Simulation summary

Hg<sub>3</sub>ZnTe<sub>4</sub> [Pm, #6] by GGA-PBEsol -> volume 33 Å³ per atom
CmPS<sub>3</sub> [P-1, #2] by r2SCAN+rVV10 -> volume 25 Å³ per atom
TiNiGe [Pnma] by r2SCAN meta-GGA -> volume 14 Å³ per atom
LuAgPb [P-62m] by r2SCAN meta-GGA -> volume 24 Å³ per atom
SrRhIrSn<sub>2</sub> [P4/nmm, #129] by r2SCAN meta-GGA -> volume 22 Å³ per atom
SrIr<sub>2</sub>O<sub>6</sub> [P-31m, #162] by r2SCAN meta-GGA -> volume 14 Å³ per atom
CuSn4 [Ccce], +1% uniaxial strain along [010] by PET-MAD-S 1.6 (machine-learned potential) (remark: doubtful) -> volume 25 Å³ per atom
KYPt<sub>4</sub> [F-43m, #216] by r2SCAN meta-GGA -> volume 19 Å³ per atom
CoIrPt<sub>4</sub> [C2/m, #12] by HISS (remark: doubtful) -> volume 15 Å³ per atom
Y<sub>2</sub>Fe<sub>2</sub>Rh<sub>2</sub>IrB<sub>4</sub> [Fmmm, #69] by r2SCAN meta-GGA -> volume 13 Å³ per atom
InGa<sub>3</sub>As<sub>4</sub> [Pmm2, #25], -1% isotropic strain within the (010) plane by r2SCAN meta-GGA -> volume 24 Å³ per atom
AgBeAuSiTe4 [I-4] by HSE06 hybrid DFT -> volume 28 Å³ per atom
CaMnB<sub>4</sub> [Cmmm, #65] by r2SCAN meta-GGA -> volume 10 Å³ per atom
Ba<sub>4</sub>Au<sub>3</sub>Ga [Pmm2, #25] by r2SCAN meta-GGA -> volume 34 Å³ per atom
TlAlGeO<sub>4</sub> [Pna2<sub>1</sub>, #33] by HSE06 hybrid DFT -> volume 16 Å³ per atom
NiIn2O5 [Pnma] by r2SCAN+U -> volume 11 Å³ per atom
LiFeI<sub>4</sub> [P2/m, #10], ferromagnetically ordered by r2SCAN+rVV10 -> volume 32 Å³ per atom
TlCoTe<sub>2</sub> [P-3m1, #164] by r2SCAN meta-GGA -> volume 26 Å³ per atom
Sr2InTaO6 [Fm-3m] by r2SCAN meta-GGA -> volume 14 Å³ per atom [experiment: volume = 13.84 Å³/atom (diffraction)]
Ga<sub>2</sub>Al<sub>6</sub>N<sub>4</sub>Sb<sub>3</sub>As [Cm, #8], uniaxially strained by +1.5% along [010] by PET-OMAD-S (machine-learned potential) -> volume 18 Å³ per atom
ScTiCu<sub>4</sub>GaAl [P4/mmm, #123] by LAK -> volume 14 Å³ per atom
K<sub>2</sub>Na<sub>2</sub>PoTe [P4mm, #99], superlattice, 1/1 stacking by r2SCAN meta-GGA -> volume 36 Å³ per atom
AgBC4N4 [P-43m] by r2SCAN meta-GGA -> volume 19 Å³ per atom
Sc<sub>3</sub>Hf<sub>4</sub>ZrN<sub>8</sub> [R-3m, #166] by r2SCAN meta-GGA -> volume 12 Å³ per atom